DFT results

tetragonal palladium(II) oxide (P42/mmc, No. 131) by DFT (PBEsol) (remark: doubtful) -> mean coefficient of linear thermal expansion at room temperature 5.367 ppm/K, linear expansion coefficient α_∥c at room temperature 6.164 ppm/K; vs observed: linear thermal expansion coefficient 7.7 10⁻⁶/K (tetragonal, along c, 293 to 1023 K)
rock-salt lead selenide (Fm-3m, No. 225) by DFT (PBEsol) (remark: doubtful) -> mean coefficient of linear thermal expansion at room temperature 19.78 ppm/K, thermodynamic Grüneisen parameter γ_th at room temperature 2.218; vs observed: linear thermal expansion coefficient 19.4 10⁻⁶/K (295 K), Grüneisen parameter 1.65 (NaCl type)
zinc-blende CdS (F-43m) by DFT (PBEsol) (remark: doubtful) -> mean coefficient of linear thermal expansion at room temperature 3.897 ppm/K; vs observed: CdS (hexagonal, P63mc): linear thermal expansion coefficient 4 10⁻⁶/K (300 K)
zinc-blende ZnS, pressurized to 7.5 GPa by DFT (PBEsol) (remark: doubtful) -> mean coefficient of linear thermal expansion at room temperature 2.651 ppm/K; vs observed: ZnS (F-43m) at ambient pressure: linear thermal expansion coefficient 6.3 10⁻⁶/K (273 K, multispectral grade)
HgTe (F-43m) by DFT (PBEsol) (remark: doubtful) -> mean coefficient of linear thermal expansion at room temperature 5.691 ppm/K; vs observed: linear thermal expansion coefficient 4.8 10⁻⁶/K (300 K)
potassium fluoride (Fm-3m, No. 225), pressurized to 15 GPa by DFT (PBE) (remark: doubtful) -> mean coefficient of linear thermal expansion at room temperature 9.014 ppm/K, thermodynamic Grüneisen parameter γ_th at room temperature 1.045; vs observed: KF (Fm-3m) at ambient pressure: Grüneisen parameter 1.45 (298 K, thermal expansion); KF (rock-salt, Fm-3m) at ambient pressure: linear thermal expansion coefficient 31 10⁻⁶/K
tetragonal magnesium hydride by DFT (PBEsol) (remark: doubtful) -> mean coefficient of linear thermal expansion at room temperature 3.854 ppm/K, in-plane (⊥ c) coefficient of linear thermal expansion at room temperature 2.396 ppm/K, thermodynamic Grüneisen parameter γ_th at room temperature 0.292
MgZnS2 (P-4m2) by DFT (PBEsol) (remark: doubtful) -> mean coefficient of linear thermal expansion at room temperature 4.959 ppm/K
calcium iodide (Pnnm, No. 58) by DFT (PBEsol) (remark: doubtful) -> mean coefficient of linear thermal expansion at room temperature 23.06 ppm/K, thermodynamic Grüneisen parameter γ_th at room temperature 1.262
magnesium cyanamide (R-3m, No. 166) by DFT (PBEsol) (remark: doubtful: the k-mesh, or the interpolation on it, may be too coarse) -> mean coefficient of linear thermal expansion at room temperature 10.72 ppm/K, in-plane (⊥ c) coefficient of linear thermal expansion at room temperature 14.63 ppm/K, linear expansion coefficient α_∥c at room temperature 2.908 ppm/K, thermodynamic Grüneisen parameter γ_th at room temperature 1.217
hcp yttrium (P63/mmc, No. 194), pressurized to 4 GPa by DFT (PBEsol) (remark: doubtful) -> mean coefficient of linear thermal expansion at room temperature 4.283 ppm/K; vs observed: Y (hcp, P63/mmc) at ambient pressure: linear thermal expansion coefficient 10.6 10⁻⁶/K